Simulation summary

Crystal; Space group; System; experiment; Method; Remark; Result
rhombohedral Mn2AlSbO6; R3, No. 146; -; -; r2SCAN+U; -; "density 5.35 g/cm^3; decomposition energy (negative if stable) -12 meV per atom"
tetragonal LuRu2Si2; I4/mmm, No. 139; -; -; PET-OMat, quasi-harmonic to first order (on a structure that the potential relaxed and DFT didn't); -; "direction-averaged linear CTE at 300 K (MLIP) 8.2 ppm/K; average linear CTE (300–1000 K, MLIP) 8.8 ppm/K; average Grüneisen parameter at 300 K from a machine-learning potential 1.73; linear thermal expansion coefficient along the a axis at 300 K from a machine-learning potential 4.1 ppm/K; αb (300 K, MLIP) 4.1 ppm/K; linear thermal expansion coefficient αc at 300 K calculated with a machine learning interatomic potential 16.3 ppm/K"
graphite (C); P63/mmc, No. 194; (0001) plane strained biaxially by +1.5%; -; GFN1-xTB (tight binding); -; "E(ε) − E(0) 17.25 meV per atom; ⟨σ∥⟩ (tension positive) 20.80 GPa"
ThP; Fm-3m; -; volume 24.80 Å³/atom (diffraction); r2SCAN+rVV10; -; volume 25.1 A^3/atom
rhombohedral Sc3Al2N5; R-3m, No. 166; (0001) plane strained biaxially by -3%; -; PBE; -; volume 9.8 A^3/atom
WSi2Ru; Fm-3m; -; -; r²SCAN; -; calculated band gap 0.00 eV
hexagonal SrHgPb; P63mc, No. 186; -; -; PET-OMAD; -; thermal pressure coefficient at 300 K from a machine-learning potential 2.88 MPa/K
cubic Li2PdSn; F-43m, No. 216; -; -; r²SCAN; -; "density 6.24 g/cm^3; E_coh 3.22 eV atom⁻¹; electronic DOS g(EF) 0.33 per eV per atom"
monoclinic TlSr2AsTe4; Cm, No. 8; -; -; HSE06; -; "calculated smallest direct gap 1.29 eV; calculated SOC-corrected band gap 1.12 eV"
K2S2; P-62m; -; -; HSEsol; -; volume 29.6 A^3/atom
EuB2O3F2; P21; -; -; r²SCAN; -; "density 4.60 g/cm^3; decomposition energy (negative if stable) 114 meV per atom; E_coh 6.16 eV atom⁻¹"
Ge2SSe; Pmc21; sheet, 2 layers; -; LDA (VWN); doubtful: it includes the strain energy of another functional's geometry; cleaving energy 0.40 J/m2
orthorhombic BaUOsO7; Cmcm, No. 63; -; -; r2SCAN+rVV10; -; "density 8.10 g/cm^3; decomposition energy (negative if stable) 73 meV per atom; E_coh 6.13 eV atom⁻¹"
tetragonal Fe3Co5B2; P4/mbm, No. 127; -; -; r²SCAN; -; "density 8.04 g/cm^3; decomposition energy (negative if stable) 65 meV per atom; E_coh 5.18 eV atom⁻¹; electronic DOS g(EF) 0.33 per eV per atom"
CdO; Fm-3m; F substituting for O, 1 in 16; -; PBEsol; -; "lattice constant a 4.707 Å; ⟨d⟩ from the doped site to its 6 NNs 2.432 Å; relative variation of the volume per atom 1.280 %"
La3Au3Bi4; I-43d; -; -; HSE06; -; calculated band gap 0.73 eV
hexagonal Ba3(BO3)P; P63/mmc, No. 194; -; -; PBE; -; "density 4.59 g/cm^3; decomposition energy (negative if stable) -23 meV per atom; E_coh 5.36 eV atom⁻¹"
half-Heusler HfPtGe; F-43m, No. 216; +2.4% strain applied along the [001] axis; -; PET-MAD-S 1.6+D3(BJ) (machine-learned potential); -; volume 19.0 A^3/atom
Ge2SbAsTe5; P3m1; -; -; r2SCAN+D4; -; layer exfoliation energy 16.4 meV/Å^2
orthorhombic CrMn2GaN; Pmm2, No. 25; -; -; PET-OMat-S (machine-learned potential); -; K0 151 GPa
triclinic Mn2TiRuO6; P1, No. 1; start: HSE06; -; G0W0@HSE06; -; "bandgap from single-shot GW on top of HSE06 1.47 eV; smallest direct QP gap between same-spin bands from one-shot GW on HSE06 1.60 eV; splitting between majority- and minority-spin conduction band edges in HSE06-based G0W0 1.44 eV; exchange splitting of the valence band maximum from G0W0 on top of HSE06 1.01 eV"
La2CrReO8; P-1; -; -; r²SCAN; -; "density 6.72 g/cm^3; E_coh 6.15 eV atom⁻¹"
EuH2S2; R-3m; -; -; r2SCAN+rVV10; -; volume 18.3 A^3/atom
vacancy-ordered double perovskite Cs2PbCl6; -; -; -; HSE06@PBE; -; calculated minimum direct band gap 2.570 eV